Cd2SnO4 (Pbam), (100)-plane biaxial strain: +1.2%
functional: r²SCAN
remark: without LO-TO splitting
highest Γ-point phonon frequency: 608 1/cm

Cs2RbInCl6 (Pmmn)
functional: r2SCAN+rVV10
V/N: 34.5 Å³ per atom

Mg3InAl (Pnma)
functional: r²SCAN
remark: metallic, and in good metals electrons carry most of the heat
Pugh's ductility index (B/G): 1.88
longitudinal speed of sound: 5.03 km/s
S-wave velocity VS: 2.80 km/s
mean sound velocity vm: 3.12 km/s
ΘD: 337 K
minimum lattice thermal conductivity: 0.78 W/m·K

Mn4P6N12S (I-43m)
functional: r²SCAN
Neel temperature: 12 K
mean-field estimate of the ordering temperature: 82 K
ΘCW: -262 K
width of the magnon spectrum: 9.3 meV
speed of the fastest magnons: 4.3 km/s

Ag2InBS4 (I-4)
functional: r2SCAN + spin-orbit coupling
undoped Seebeck coefficient at 900 K: -560 μV/K

Na4Au2BiP (Amm2)
functional: r²SCAN
formation energy relative to the convex hull: 18 meV per atom
cohesive energy: 2.60 eV atom⁻¹
ρ: 6.24 g cm⁻³
ΔEf with SOC: -0.485 eV atom⁻¹

GdRhPt (Imma)
functional: r²SCAN
average volume of gadolinium atoms by Bader partitioning: 16.4 Å3
average volume of rhodium atoms by Bader partitioning: 18.1 Å3
average volume of platinum atoms by Bader partitioning: 20.3 Å3

WMnIr6 (100) (P4/mmm), top layer a half-occupied layer of MnIr, then 2 Ir
functional: r²SCAN
sphere-integrated magnetisation of the outermost manganese atoms: 4.09 μ_B

cubic copper niobium selenide (100) with a silica(001) [I-42d] overlayer
functional: r2SCAN+rVV10
interfacial work of separation: 0.43 J/m2
shortest nearest-neighbour distance across the interface: 1.90 Å
dipole potential step across the interface: 1.41 eV

ordered Cd0.5Zn0.5SiSb0.5P1.5 (P1), under an applied pressure of 6 GPa
functional: r²SCAN
V/N: 20.6 Å³ per atom

Mg2Ag4ZnGa2 (C2/m)
functional: r²SCAN
K0: 78 GPa

K2NaLiSSe (Pmm2), +1% biaxial strain in the (100) plane
functional: HSE12s
computed E_gap: 3.45 eV

Sr5SnSe6 (C2/m), holes
functional: HSE06 + spin-orbit coupling
Seebeck coefficient α for a doping density of 1e+18/cm³ at 300 K: 674 μV/K
Seebeck coefficient α for a doping density of 1e+19/cm³ at 300 K: 477 μV/K
Seebeck coefficient α for a doping density of 1e+20/cm³ at 300 K: 283 μV/K
Seebeck coefficient α for a doping density of 1e+21/cm³ at 300 K: 103 μV/K

CuSc6Se5 (C2/m)
functional: r²SCAN
worst-axis ρ0λ: 39.0 ×10⁻¹⁶ Ω m²

VTaGe4 (C2/m), at 5 GPa
functional: r2SCAN+SOC
computed E_gap: 0.00 eV

low-temperature NaTiSi2O6 pyroxene
functional: r2SCAN+U
average volume of sodium atoms by Bader partitioning: 8.0 Å3
average volume of titanium atoms by Bader partitioning: 8.1 Å3
average volume of silicon atoms by Bader partitioning: 2.8 Å3
average volume of oxygen atoms by Bader partitioning: 14.8 Å3

C14H13NO5 (P-1)
functional: r2SCAN+rVV10
number of electrons in occupied 2p states per C atom: 2.7
occupied C 2p band center relative to the valence band maximum: -4.49 eV
number of electrons in occupied 1s states per H atom: 0.7
occupied H 1s band center relative to the valence band maximum: -5.36 eV
number of electrons in occupied 2p states per O atom: 4.6
occupied O 2p band center relative to the valence band maximum: -3.30 eV

Ba2GdInTe5 (Cmc21)
functional: HSE06
V/N: 37.2 Å³ per atom
observed: volume 35.32 Å³/atom (153 K, diffraction)

CaYCo4P4 (P4/mmm)
functional: r²SCAN
worst-axis ρ0λ: 17.0 ×10⁻¹⁶ Ω m²
charge-current spin polarization Pj: 25 %

Cu3Al4PaO12 (Im-3)
functional: r²SCAN
computed E_gap: 0.00 eV

Ca2Mg3Au4 (P21/c)
functional: r²SCAN
worst-axis ρ0λ: 23.6 ×10⁻¹⁶ Ω m²

Li2CaPbF8 (I-4)
functional: r²SCAN
electron effective mass in the ab plane: 1.3 m0
electron effective mass along c: 1.1 m0

Nb2SiTe4 (P21/c), interstitial H
functional: r2SCAN+rVV10 with HSE06 band edges
(0/+) thermodynamic transition level above the valence band edge: 0.16 eV
donor ionization energy (0/+): 0.22 eV

SrMoSiO5 (C2/c)
functional: r2SCAN+U
K0: 131 GPa